Hf5Nb3Te4 (P4mm)
functional: r2SCAN+rVV10
calculated band gap: 0.00 eV

BaLi2S4Sn (I-42m)
functional: r²SCAN
static dielectric constant: 9.2

La3N4Y (R-3m)
functional: r²SCAN
bulk modulus: 138 GPa

ZnMoN2 (P63/mmc)
functional: r²SCAN
shear modulus: 121 GPa
Young's modulus: 317 GPa

Ba3FeNb2O9 (P-3m1)
functional: r2SCAN+U
formation energy: -3.09 eV/atom

AlO4V (P3121)
functional: r²SCAN
remark: without LO-TO splitting
highest zone-center phonon: 1041 cm-1

CdHg4Mg4Na2 (Ibam)
functional: r²SCAN
magnetic moment: 0.00 μB/atom

O4SbV (Cc)
functional: r2SCAN+rVV10
calculated band gap: 2.69 eV

L12 HfIr3
functional: revPBE
lowest optical phonon at the zone centre (negative if imaginary): 131.6 cm⁻¹

PdTh2 (I4/mcm)
functional: r²SCAN
volume: 26.6 Å³/atom
measured: volume 26.48 Å³/atom (diffraction)

chalcopyrite As2GeMg(110), 8.4 Å film
functional: HSE06
surface electron affinity: 4.13 eV

zincblende HgS
functional: PBEsol
lattice constant a: 5.889 Å
density: 7.567 g/cm³
mean distance to the nearest neighbour: 2.550 Å
mean distance from S to its 4 nearest neighbours: 2.550 Å
measured: a = 5.852 Å (sphalerite, 298 K), density 7.712 g/cm³ (metacinnabar, X-ray)

K2O9Ta2W (Cm), temperature: 800
functional: PET-MAD corrected by r2SCAN, by heating in classical dynamics
temperature of its mean structure's first change of symmetry in dynamics under a potential corrected by DFT: 75 K

KMoO6Re (F-43m)
functional: r²SCAN
density: 6.14 g/cm³
cohesive energy: 5.47 eV/atom
states at Fermi level: 0.214 per eV per atom

20-nm-thick Ga26In10N36 containing Ba–O pairs
functional: VASP (PBE+U)
level above the valence edge: 0.5836 eV
log10 of the SRH lifetime: -4.68 s

ordered Mg0.125Zn0.875O (Pm), -0.8% biaxial strain in the (010) plane
functional: PBE
hole mass (harmonic mean over directions): 0.563 m_e
energy relative to the unstrained cell: 1.025 meV/atom
mean in-plane stress, positive in tension: -1.396 GPa